Simulation summary

| Formula | Symmetry | System | Functional | Remark | Result | measured |
|---|---|---|---|---|---|---|
| Na4SrPd intermetallic | #63 | - | r²SCAN, from the optical spectrum | - | ħω_p (Drude) 3.98 eV | - |
| RhO2 | P42/mnm | - | DFT-r2SCAN | - | dν/dP of the highest-wavenumber mode 5.0 cm-1/GPa; mode Grüneisen parameter of the highest-frequency phonon 1.78; smallest Gruneisen parameter of phonon modes at 50 cm-1 and above -5.7; bulk modulus B 257 GPa | - |
| Mo3WTe2S2Se4 | #6 | m/n superlattice, m = 2, n = 2 | rev-vdW-DF2 | - | electron effective mass 0.67 mₑ | - |
| (110)-oriented LiWAsO6 surface | #102 | - | DFT-r2SCAN | - | surface ionization potential 8.20 eV | - |
| barium lanthanum iridium oxide Ba2LaIrO6 | #225 | - | DFT-r2SCAN | - | modulus of elasticity in shear 49.1 GPa; elastic modulus (E) 132 GPa; Poisson's coefficient ν 0.34; ρ 7.37 g/cm3; bulk modulus (K) 138 GPa; universal anisotropy index A^U 2.1 | - |
| ZrTa4Mo intermetallic | #38 | (010)-plane biaxial strain: +1.5% | DFT-r2SCAN | - | cell volume per atom 18.5 Å^3/atom | - |
| lutetium titanium oxide Lu2TiO5 | #63 | holes | r²SCAN with spin–orbit coupling | - | maximum PF/τ at room temperature 9.2 ×10¹⁰ W/(m K² s); maximum PF/τ at 600 K 13 ×10¹⁰ W/(m K² s); maximum PF/τ at 900 K 14 ×10¹⁰ W/(m K² s) | - |
| barium magnesium silicide BaMg5Si3 | #63 | - | HSE06 with spin–orbit coupling | - | undoped a-axis Seebeck coefficient at room temperature -203 μV/K; undoped a-axis Seebeck coefficient at 600 K -154 μV/K; undoped a-axis Seebeck coefficient at 900 K -124 μV/K; Seebeck coefficient along b at zero doping and T = 300 K 169 μV/K; Seebeck coefficient along b at zero doping and T = 600 K 123 μV/K; Seebeck coefficient along b at zero doping and T = 900 K 101 μV/K | - |
| palladium zirconium telluride PdZrTe2 | #156 | - | r²SCAN+rVV10 | - | electron effective mass 1.10 mₑ | - |
| Cu3MgFe2O8 | R-3m | - | r²SCAN+U+rVV10 | - | cell volume per atom 10.1 Å^3/atom | - |
| thallium actinium titanium oxide Tl2Ac2Ti3O10 | #139 | - | r²SCAN+rVV10 | - | in-plane electron effective mass m*ab 0.46 mₑ | - |
| wurtz-stannite Cu2CdSnS4 | - | substitutional antimony impurity at the tin site, defect formation energy minimized over growth conditions | r²SCAN with HSE06 band edges | - | formation energy for EF in the middle of the band gap 0.88 eV | - |
| palladium gold telluride Pd14AuTe | #38 | - | DFT-r2SCAN | - | DOS at the Fermi level 1.17 per eV per atom | - |
| NbMo4 | C2/m | (40-1) surface, ending in NbMo4 over NbMo4 | DFT-r2SCAN | - | specific surface energy 2.91 J/m² | - |
| calcite-type GaBO3 | - | +0.8% uniaxial deformation along [0001] | DFT-PBEsol | - | lattice parameter along the a axis 4.583 Å; cell parameter along the c axis 14.29 Å; ρ 4.928 g/cm3; mean nearest-neighbour distance 1.506 Å; shortest O nearest-neighbour distance 1.382 Å; longest O bond length in the first coordination shell 1.382 Å | unstrained GaBO3 (R-3c): a = 4.566, c = 14.176 Å (single crystal, 100 K, single-crystal X-ray diffraction) |
| KYHP3O10 | #2 | holes | HSE06 with spin–orbit coupling | The holes are so heavy that they may hop rather than move in bands, which the calculation assumes | maximum PF/τ at room temperature 4.7 ×10¹⁰ W/(m K² s); maximum PF/τ at 600 K 4.9 ×10¹⁰ W/(m K² s); maximum PF/τ at 900 K 4.6 ×10¹⁰ W/(m K² s) | - |
| Ti5AgZn6 intermetallic | #71 | - | DFT-r2SCAN | - | modulus of elasticity in shear 49.4 GPa; elastic modulus (E) 129 GPa; Poisson's coefficient ν 0.31; ρ 6.63 g/cm3; bulk modulus (K) 112 GPa; universal anisotropy index A^U 3.3 | - |
| BaCa2Pt intermetallic | #63 | - | DFT-r2SCAN | - | reflectance at a wavelength of 450 nm 39 %; reflectance at a wavelength of 550 nm 53 %; reflectance at a wavelength of 633 nm 57 %; reflectance at a wavelength of 650 nm 58 % | - |
| MgAgZn4 intermetallic | #216 | - | DFT-r2SCAN | - | average partial charge on magnesium by Bader partitioning 1.59 e; average partial charge on silver by Bader partitioning -0.44 e; average partial charge on zinc by Bader partitioning -0.29 e | - |
| Ta2PtSiGe | #87 | - | PET-OMat-S (machine-learned potential) | without LO-TO splitting | highest Γ-point phonon frequency 422 cm^-1 | - |
| Sc5Ga3 intermetallic | #193 | (10-10) facet, top layer ScGa, then Sc and, on the other side, top layer Sc, then Sc and Ga | DFT-r2SCAN | - | average surface energy 1.40 J/m²; average of the principal surface stresses (mean of both faces, tension positive) 0.5 N/m | - |
| yttrium cobalt boride YCo4B4 | #137 | - | DFT-r2SCAN | - | elastic constant C11 425 GPa; elastic constant C12 160 GPa; elastic constant C13 115 GPa; elastic constant C33 481 GPa; elastic constant C44 77.7 GPa; elastic constant C66 152 GPa | - |
| YOF (0001) on a CaF2 (111) substrate | - | - | r²SCAN+rVV10 | - | ideal work of separation 1.30 J/m²; shortest distance across the interface 2.29 Å; dipole-induced potential shift at the interface 0.634 eV | - |
| BaZnOS | #156 | - | DFT-r2SCAN | - | first-order pressure coefficient of the electronic gap 35.9 meV/GPa; calculated band gap volume deformation potential -2.25 eV; calculated change in the smallest direct energy gap per unit volumetric strain -3.87 eV; bulk modulus (K) 62.8 GPa | - |